DFT results

r2SCAN+rVV10 run on 2H-WS2 (P6_3/mmc) finished: calculated direct band gap = 1.90 eV [expt.: smallest direct gap 1.97 eV (roughly, as the A exciton's energy, at an unstated temperature, by spectroscopic ellipsometry, on exfoliated multilayer flakes)]